MnAlSi2 (space group P4/nmm, #129), no spin by DFT-r2SCAN => density 4.25 g/cm3, cohesive energy per atom 3.92 eV/atom, DOS at the Fermi level 0.252 per eV per atom
Ba6AuP2 (space group C2/m, #12) by r2SCAN+rVV10 => nearest-neighbour Ba–P distance 3.14 angstrom, nearest-neighbour Ba–Au distance 3.26 angstrom
TaVS6 (space group P-1, #2) by DFT-r2SCAN => modulus of rigidity 21 GPa, Young's modulus 53 GPa
CaHfSi2O7 (space group C2) by DFT-r2SCAN (remark: signs depend on the cell's orientation) => d14 coefficient 8.1 pC/N, d16 coefficient 4.4 pC/N, d21 coefficient 1.1 pC/N, d22 coefficient -0.7 pC/N, d23 coefficient -1.4 pC/N, d25 coefficient 1.6 pC/N
LaPt (space group Cmcm, #63) by HSEsol => a 3.953 angstrom, lattice parameter b 10.930 angstrom, unit-cell edge length c 4.549 angstrom; vs measured: a = 3.974, b = 11.037, c = 4.558 Å (on the paper's own axes)
ScAlRh2 (space group Fm-3m) by DFT-r2SCAN => cell volume per atom 14.8 Å^3/atom
L12 ZrPt3 by PBEsol + SOC => plasma frequency ωp 2.2 eV, vF,rms 0.50 ×10⁶ m/s, electronic density of states N(EF) for both spin directions 0.12 per eV per atom, electron-phonon interaction constant λel-ph 0.06, electron-phonon coupling parameter for transport 0.05, λtr-weighted median phonon energy 15 meV
Hf2WAl3 (space group R-3m), +1.5% uniaxial strain along [0001] by DFT-r2SCAN (remark: without LO-TO splitting) => highest Γ-point phonon frequency 497 cm-1
Ag4CaBi2 (space group R-3m) by r2SCAN+D3(BJ) => cell volume per atom 22.7 Å^3/atom
wurtzite InSb, zirconium-on-indium substitution (Zr_{In}), in the growth that favours it most by r2SCAN+rVV10 with HSE06 band edges => formation energy (charge +1, Fermi level at VBM) 1.61 eV, formation energy (charge 0, Fermi level at VBM) 1.97 eV
C2H8Cl2MnN4O2 (space group Iba2, #45) by r2SCAN+rVV10 => oxygen electric field gradient (Vzz) 13.0 ×10²¹ V/m², EFG asymmetry (O) 0.75, O quadrupolar coupling constant CQ (absolute value) 8.05 MHz, highest pure quadrupole resonance frequency of oxygen 2.22 MHz, chlorine electric field gradient (Vzz) -4.71 ×10²¹ V/m², EFG asymmetry (Cl) 0.48
Fe2ScOsO8 (space group Cmmm, #65) by r2SCAN+U => Fe 3d orbital occupancy per atom 5.6, DOS-weighted average of E − E_VBM over occupied Fe 3d states -6.02 eV, Sc 3d orbital occupancy per atom 1.1, DOS-weighted average of E − E_VBM over occupied Sc 3d states -3.52 eV, Os 5d orbital occupancy per atom 4.9, DOS-weighted average of E − E_VBM over occupied Os 5d states -5.78 eV
AcTc2O8I (space group P-3m1, #164) by DFT-r2SCAN => E above hull 0.0 meV per atom, cohesive energy per atom 5.26 eV/atom, density 3.91 g/cm3, ΔHf (incl. SOC) -1.921 eV/atom
Rb2K2AgAuP2 (space group Pm), +0.75% biaxial strain in the (010) plane by MACE-MPA-0 (machine-learned potential) => cell volume per atom 30.3 Å^3/atom
Co4ZnGa3 (space group P4/mmm) by DFT-r2SCAN => magnetic moment 0.00 μB/atom
La2Zr2O7 (space group C2/m, #12) by DFT-r2SCAN => highest polar LO phonon frequency 832 cm-1